Computed values

Calculations on NbP (P6̄m2, No. 187) with r2SCAN yield an elastic shear modulus of 119 GPa, an elastic modulus of 296 GPa, a Poisson's ratio of 0.24, a calculated density of 6.42 g/cm3, an inverse volume compressibility of 187 GPa and an elastic anisotropy (universal index) of 0.81. Experimentally, NbP (I41md) has a bulk modulus of 207 GPa (synchrotron XRD in a diamond anvil cell). Experimentally, NbP (β, I41md) has a density of 6.48 g/cm³. With r2SCAN, we obtain for O₁₅Pb₅Ti₂Zr₃ (Cmm2, No. 35) an effective mass of holes in the a direction of 0.49 m_0, a b-axis hole effective mass of 0.51 m_0 and a m*_h,∥c of 1.2 m_0. With the Bethe-Salpeter equation (on r²SCAN's bands), we obtain for InTaF6 (Fm-3m) a BSE binding energy of the lowest singlet exciton of 1.628 eV, a ΔE_ST of 991.5 meV, a f_osc (first bright exciton, optimal polarization) of 0.2 per nm³, a total oscillator strength per unit volume of the lowest-energy bright exciton of 0.22 per nm³, a splitting between the lowest singlet and the first non-dark singlet of 0.000 meV and an energy offset ΔE of the lowest optically bright exciton from the lowest singlet state of 0.000 meV. Calculations on K2Se3 (Cmc21) with HSE06 with spin–orbit coupling yield an intrinsic thermopower at 900 K of -714 μV/K. With r²SCAN+D3(BJ), we obtain for GeSeTe₃Ti (Cmc2₁, No. 36) a hole effective mass m_h* harmonically averaged over directions of 0.590 m_0. Calculations on Cl₆KNpSc (C2/c, No. 15) with r²SCAN+U yield a calculated direct band gap of 0.75 eV and a calculated electronic band gap E_g with SOC included of 0.68 eV. With r²SCAN+rVV10 with HSE06 band edges, we obtain for a substitutional In impurity at the Zn site (In_Zn) in AlCuTe₄Zn₂ (I4̄2m, No. 121) a number of unpaired electrons per defect of charge +1 of 0.00, a number of unpaired electrons per defect of charge 0 of 1 and a number of unpaired electrons per defect of charge -1 of 0.00. Calculations on BaF₅In (Immm, No. 71) with r2SCAN yield an elastic constant C44 of 4.5 GPa, an elastic constant C55 of 2.9 GPa and an elastic constant C66 of 28.7 GPa.